DFT results

PET-OMat-S (machine-learned potential) predicts that Ta2CuAl in #123 (remark: without LO-TO splitting) has an ω_max(Γ) of 317 cm⁻¹.
MACE-MPA-0 (machine-learned potential) predicts that Ta2NbC3 in #139 (remark: without LO-TO splitting) has an ω_max(Γ) of 608 cm⁻¹.
DFT (r2SCAN) predicts that rock-salt NbC in Fm-3m (remark: without LO-TO splitting) has an ω_max(Γ) of 514 cm⁻¹. Experimentally, NbC (Fm-3m) has a zone-centre TO phonon of 17 THz (zone-centre optical mode, TO and LO not distinguished).
DFT (PBEsol) gives NiAs-type ScTe in #194 (under uniaxial strain of +1.2% in the [0001] direction) (remark: without LO-TO splitting) an ω_max(Γ) of 228 cm⁻¹.
DFT (r2SCAN) gives Ba3Ti3O6(BO3)2 in P-62m (remark: without LO-TO splitting) an ω_max(Γ) of 1326 cm⁻¹.
DFT (PBEsol) gives rock-salt TiN in Fm-3m (-1.2% uniaxial strain along [110]) (remark: without LO-TO splitting) an ω_max(Γ) of 551 cm⁻¹.
DFT (PBEsol) predicts that WRu2Al in #225 (remark: without LO-TO splitting) has an ω_max(Γ) of 315 cm⁻¹.
hybrid DFT (HSE06) predicts that KMoO3F in #11 (remark: without LO-TO splitting) has an ω_max(Γ) of 1029 cm⁻¹.
SevenNet-0 (machine-learned potential) predicts that AlAs (uniaxial [001] strain of +4.5%, laterally clamped) (remark: without LO-TO splitting) has an ω_max(Γ) of 277 cm⁻¹. In experiments on unstrained AlAs (zinc blende, F-43m), the highest zone-centre phonon is 363 cm⁻¹ (Raman).
r2SCAN+D4 predicts that BiPSe2S2 in #2 (remark: without LO-TO splitting) has an ω_max(Γ) of 554 cm⁻¹.
DFT (PBEsol) gives BaPt2 in #227 (remark: without LO-TO splitting) an ω_max(Γ) of 176 cm⁻¹.
PET-OMat-S (machine-learned potential) predicts that AlNbC2 in #166 (remark: without LO-TO splitting) has an ω_max(Γ) of 714 cm⁻¹.
DFT (PBEsol) gives hcp Ag in #194 (pressurized to 1.5 GPa) (remark: without LO-TO splitting) an ω_max(Γ) of 179 cm⁻¹.
DFT (PBEsol) gives ordered Ga0.75Al0.25Sb in #215 (remark: without LO-TO splitting) an ω_max(Γ) of 313 cm⁻¹.
DFT-LDA gives Heusler HfPd2Al in Fm-3m (remark: without LO-TO splitting) an ω_max(Γ) of 243 cm⁻¹.
PET-MAD-S 1.6 (machine-learned potential) gives InBPSb in #156 (remark: without LO-TO splitting) an ω_max(Γ) of 664 cm⁻¹.
DFT (PBEsol) predicts that Ti3W3Al2 in #155 (remark: without LO-TO splitting) has an ω_max(Γ) of 338 cm⁻¹.
DFT (r2SCAN) predicts that Ga2GeO5 in #12 (remark: without LO-TO splitting) has an ω_max(Γ) of 832 cm⁻¹.
DFT (PBEsol) predicts that hcp Ti (remark: without LO-TO splitting) has an ω_max(Γ) of 194 cm⁻¹.
PET-OMAD-S (machine-learned potential) gives hcp Zr (pressurized to 6 GPa) (remark: without LO-TO splitting) an ω_max(Γ) of 186 cm⁻¹.
DFT (PBEsol) predicts that NiAs-type PtPb (remark: without LO-TO splitting) has an ω_max(Γ) of 169 cm⁻¹.
DFT (PBEsol) gives hexagonal NbB2 (under uniaxial strain of -1% in the [11-20] direction) (remark: without LO-TO splitting) an ω_max(Γ) of 833 cm⁻¹.
DFT (PBEsol) gives ordered YSc0.5Ga0.5N2 in #166 (remark: without LO-TO splitting) an ω_max(Γ) of 602 cm⁻¹.
MACE-MPA-0 (machine-learned potential) predicts that RhNiAg2 in #123 (remark: without LO-TO splitting) has an ω_max(Γ) of 195 cm⁻¹.